First-principles data

orthorhombic WUO5 (P2221) by r²SCAN => incompressibility 143 GPa
Y2AgAl7 (P-4m2) by PBEsol => incompressibility 81 GPa
tetragonal ordered CdS0.25Se0.5Te0.25 (I-42m) by AM05 => incompressibility 52 GPa
orthorhombic ZnPd3Sr4 (Pmm2) by r²SCAN => incompressibility 36 GPa
CuV2F12 (P-1) by r²SCAN+rVV10 => incompressibility 26 GPa
monoclinic CsSrN9 (C2/c) by r²SCAN => incompressibility 28 GPa
Zn3GaN4 (P-43m) by PET-OMAD-S (machine-learned potential) => incompressibility 149 GPa
cubic SnPtMg (F-43m) by rVV10 => incompressibility 85 GPa
orthorhombic ZrCaO3 (Pnma), geometry optimized with r2SCAN by RPA => incompressibility 165 GPa [measured: bulk modulus = 154 GPa (high-pressure diffraction)]
Y4ZrSi3 (P-31m) by r²SCAN => incompressibility 81 GPa
hexagonal Al7C3N3 (P63mc) by r²SCAN => incompressibility 181 GPa
triclinic RhZn3Hg8Se12 (P1) by r²SCAN+rVV10 => incompressibility 58 GPa